When intermetallic MoPt6Al (P4/mmm) is calculated with r2SCAN, the mean-field ordering temperature is 358 K, the paramagnetic Curie temperature θp is 358 K and the energy width of the spin-wave spectrum is 233 meV.
When magnesium titanium selenide (MgTi4Se8) (C2/m) is calculated with r2SCAN, the mean-field ordering temperature is 296 K and the paramagnetic Curie temperature θp is 296 K.
We ran r2SCAN on AgCrHfS4 (P2/m) and found that its mean-field ordering temperature is 111 K, its energy width of the spin-wave spectrum is 32 meV and its magnon velocity (minimum) is 2.2 km s⁻¹.
When NiSeO3 (C2/m) is calculated with r²SCAN+U+rVV10, the mean-field ordering temperature is 58 K, the paramagnetic Curie temperature θp is -55 K, the energy width of the spin-wave spectrum is 16 meV, the maximum spin wave speed c_max is 8.1 km s⁻¹ and the magnon velocity (minimum) is 0.92 km s⁻¹.
When Na2TiCl4 (Pbam) is calculated with r²SCAN+U, the mean-field ordering temperature is 30 K, the paramagnetic Curie temperature θp is -30 K and the magnon velocity (minimum) is 0.48 km s⁻¹.
When manganese titanium oxide (MnTiO3) (P-1) is calculated with r²SCAN+U, the mean-field ordering temperature is 97 K, the paramagnetic Curie temperature θp is -83 K and the energy width of the spin-wave spectrum is 11 meV. In the lab, MnTiO3 (I, R-3) shows a Curie-Weiss temperature of -219 K (magnetic susceptibility). In the lab, MnTiO3 (R-3) shows a highest magnon energy of 10.7 meV (at 2 K, by inelastic neutron scattering).
We ran r2SCAN on indium chromium chloride (In4CrCl7) (C2/m) and found that its mean-field ordering temperature is 394 K, its paramagnetic Curie temperature θp is 394 K, its energy width of the spin-wave spectrum is 126 meV and its exchange stiffness constant Aex is 0.41 pJ/m.
When intermetallic Ni2RuCu (P4/mmm) is calculated with r2SCAN, the mean-field ordering temperature is 114 K and the energy width of the spin-wave spectrum is 318 meV.